DFT results

C14 Os2Sm by r2SCAN → unscreened plasma frequency 3.96 eV, root-mean-square Fermi velocity 3.30 ×10⁵ m/s, figure of merit ρ0λ 11.1 ×10⁻¹⁶ Ω m², smallest intraband plasma frequency 3.88 eV, maximum plasma frequency 4.10 eV, ρ0λ along the best axis 9.79 ×10⁻¹⁶ Ω m²
Au12Ag6Pt (R-3) by r2SCAN → principal component of the electric field gradient at the silver site -1.83 ×10²¹ V/m², ηQ(Ag) 0.84
Al2Sc2BaO7 (P6_3/m), under 4.5 GPa pressure by HSE06 → effective mass of electrons 0.51 mₑ
AgBaGe (P-6m2) by r2SCAN → computed band-gap energy 0.0 eV
4H-SiC, magnesium-chlorine pair (Mg_{Si}–Cl_{C}) by HSE06 → total magnetisation (charge state +1) 0 Bohr magnetons, total magnetisation (charge state 0) 1 Bohr magnetons, total magnetisation (charge state -1) 0 Bohr magnetons
ThCr2Si2-type BaRh2As2 (I4/mmm) by r2SCAN → ω_max 258 cm⁻¹, centroid of the phonon DOS 147 cm⁻¹, TD derived from the average phonon frequency 283 K, widest phononic band gap 48 cm⁻¹, zero-point energy 27.4 meV atom⁻¹, specific isochoric heat capacity cv at T = 298 K 0.241 J/(g K)
BiTi2Zr2Sb (I4mm) by PBEsol → incompressibility 120 GPa
SnZn4Ba2Si3 (P4mm) by r2SCAN → Fermi-level DOS including spin-orbit effects 0.16 per eV per atom
LaCa5 (P-62m) by r2SCAN → number of 5d electrons per lanthanum atom in filled states 3.0, occupied La 5d band center relative to the Fermi level -0.76 eV, number of 4f electrons per lanthanum atom in filled states 0.1, occupied La 4f band center relative to the Fermi level -0.56 eV
C16H16N2Se4 (P-1) by HSE06+D3(BJ) (remark: doubtful: it includes the strain energy of another functional's geometry) → formation energy per atom 0.1 eV/atom
Ru2Ca2O7 (Ima2) by r²SCAN and HSE06 → elastic constant C11 259 GPa, elastic constant C12 104 GPa, elastic constant C13 120 GPa, elastic constant C22 229 GPa, elastic constant C23 86.9 GPa, elastic constant C33 336 GPa
zinc-blende SiGe (F-43m), +3.6% [001] uniaxial strain, lateral dimensions fixed by LDA (remark: without LO-TO splitting) → ω_max(Γ) 398 cm⁻¹; vs observed: Si0.5Ge0.5 (diamond-type random alloy, Fd-3m): highest zone-centre phonon 490 cm⁻¹ (film, 300 K, Raman scattering)
Gd3NSe3 (Pnma) by r²SCAN+rVV10 (remark: the magnetic order is undecided) → magnetic moment 1.0 μB per atom
CaLa6Mg2 (C2/m) by r2SCAN → V/N 36 Å³/atom
scheelite-structured PbWO4(101) with a Pt(001) overlayer by r²SCAN+rVV10 with HSE06 band edges → n-type Schottky barrier 2.55 eV
Dy2NdRb3S6 (C2/m) by r²SCAN+rVV10 → mean Bader basin volume V_Bader of Rb 27.3 Å3, mean Bader basin volume V_Bader of Nd 19.1 Å3, mean Bader basin volume V_Bader of Dy 15.9 Å3, mean Bader basin volume V_Bader of S 33.0 Å3
PdHfSi (Pnma) by r²SCAN + spin-orbit coupling (remark: The undoped crystal's own electrons and holes change the coefficient by 10 μV/K or more up to 10²⁰ per cm³ at 300 K, up to 10²¹ at 600 K and up to 10²¹ at 900 K, and the second set's often at heavier doping and lower temperature too. Those values, of which some even have their sign reversed, hang on the overlap, and on giving electrons and holes the same relaxation time. HSE06 gives these bands no gap) → ni(300 K) 1.1e+20 per cm³, ni(600 K) 1.8e+20 per cm³, ni(900 K) 3.2e+20 per cm³
NaHSe (P21/m) by HSE06 → formation energy per atom -0.7 eV/atom; vs observed: NaHSe (II, R-3m): formation enthalpy -27.8 kcal/mol
C34H24F6MnN4O8 (P-1) by r²SCAN+rVV10 → principal component of the electric field gradient at the manganese site -2.57 ×10²¹ V/m², ηQ(Mn) 0.63, Mn quadrupolar coupling magnitude 20.5 MHz, highest nuclear quadrupole resonance frequency of manganese 5.77 MHz
PtPb8O8 (P-4m2) by HSE06 → computed band-gap energy 1.3 eV
Rh2CrV (P4/mmm) by r2SCAN → average partial charge on vanadium by Bader partitioning 1.11 e, average partial charge on chromium by Bader partitioning 0.78 e, average partial charge on rhodium by Bader partitioning -0.94 e
C6H14Cl2N8Sn (P2_1/c) by r²SCAN+rVV10 → distance between the nearest nitrogen and hydrogen atoms 1.02 Å, distance between the nearest carbon and hydrogen atoms 1.08 Å, distance between the nearest carbon and nitrogen atoms 1.31 Å, distance between the nearest tin and carbon atoms 2.12 Å, distance between the nearest hydrogen and chlorine atoms 2.29 Å
C30H18F4 (P-1) by r²SCAN+rVV10 shifted to the HSE06 gap → index of refraction at 17° to the a-axis for a wavelength of 589 nm 1.73, n (λ = 589 nm, E at 30° to b) 2.24, principal refractive index at 589 nm (axis inclined 28° to c) 3.68
Ga2Al5P4As3 (R3m), +1.5% biaxial strain in the (10-10) plane, other dimensions held by r2SCAN (remark: doubtful) → effective mass of electrons 0.35 mₑ